Simulation summary

| Crystal | Space group | Functional | Remark | Formation energy from the elements [eV/atom] | lab value |
|---|---|---|---|---|---|
| Sc10Zr5Ru10Ag9Si | #79 | r²SCAN | - | -0.49 | - |
| SnBe3S3Se | Pmm2 | mBEEF | - | -0.73 | - |
| barium nickel arsenide Ba3Ni3As4 | #12 | r²SCAN | - | -0.83 | - |
| BaSnGeSbAs | #6 | HSE06 | - | -0.52 | - |
| BeZn3S3Se | #160 | r²SCAN | - | -0.98 | - |
| Ge3C2 | #44 | LDA | doubtful: it includes the strain energy of another functional's geometry | 0.54 | - |
| D023 Pd3Tl | - | r²SCAN | - | -0.25 | - |
| rubidium lanthanum sulfide RbLaS2 | #160 | vdW-DF-C09 | - | -2.12 | - |
| CuAlSnS4 | P4122 | r2SCAN+rVV10 | - | -0.80 | - |
| copper cadmium osmium oxide CuCd3Os4O14 | #5 | r2SCAN+U | - | -1.24 | - |
| Lu2S2Te | #71 | MACE-MPA-0 (machine-learned potential) | - | -1.83 | - |
| barium iron tantalate | #225 | LAK | not the ground state; doubtful: it includes the strain energy of another functional's geometry | -3.01 | - |
| BaWO4 | P21/c | r²SCAN | - | -2.84 | BaWO4 (I41/a): formation enthalpy -407.7 kcal/mol (298 K) |
| YCuIn intermetallic | #189 | r2SCAN+rVV10 | - | -0.51 | - |
| YICl | #12 | r2SCAN+rVV10 | - | -1.93 | - |
| orthorhombic strontium plumbate | - | SCAN | - | -1.86 | formation enthalpy -949.4 kJ/mol, or -1.968 eV/atom (powder, 298.15 K, isoperibol solution calorimetry in 6M HCl) |